DFT results

When hexagonal LaAuGe in P6_3mc, No. 186 is calculated with WC+SOC (remark: doubtful), the electronic density of states near the Fermi level (within about 0.2 eV) is 0.264 states/eV per atom.
When antifluorite Na2Te (uniaxially strained by +0.8% along [110]) is calculated with rev-vdW-DF2, the volume per atom is 32.0 Å3/atom. In the lab, unstrained Na2Te (Fm-3m) shows a volume of 32.42 Å³/atom (diffraction).
When trigonal TlGe3TeI5 in P3m1, No. 156 is calculated with optB86b-vdW, the density ρ is 5.65 g cm⁻³ and the decomposition energy (negative if stable) is 52 meV atom⁻¹.
When SrGa2N2 in R-3m is calculated with r2SCAN, the net spin moment is 0.00 μB per atom.
We ran PBEsol on tetragonal Ga2AlP2Sb in I-4m2, No. 119 and found that its density ρ is 4.252 g cm⁻³, its average nearest-neighbor distance ⟨dNN⟩ is 2.427 Å, its lattice parameter a is 4.020 Å, its c lattice constant is 16.92 Å and its average Sb-site bond length (4 nearest neighbors) is 2.582 Å.
We ran r2SCAN on Nd2Zr2O7 in Fd-3m and found that its enthalpy of formation is -3.75 eV atom⁻¹. Experiment gives Nd2Zr2O7 (Fd-3m) a formation enthalpy of -4122 kJ/mol, or -3.8835 eV/atom (298 K).
When orthorhombic CrTiO4 in Cmmm, No. 65 is calculated with PBE, the density ρ is 4.45 g cm⁻³, the decomposition energy (negative if stable) is 60 meV atom⁻¹, the cohesive energy Ec is 6.07 eV atom⁻¹ and the DOS at the Fermi level is 0.23 per eV per atom.
We ran PET-OMAD-S (machine-learned potential) on zinc-blende ZnO (at a pressure of 1.5 GPa) and found that its bulk modulus K is 150 GPa. When ZnO (hexagonal, P63mc) at ambient pressure is measured, the bulk modulus is 143.5 GPa (single crystal, 293 K, Reuss value from single-crystal elastic constants).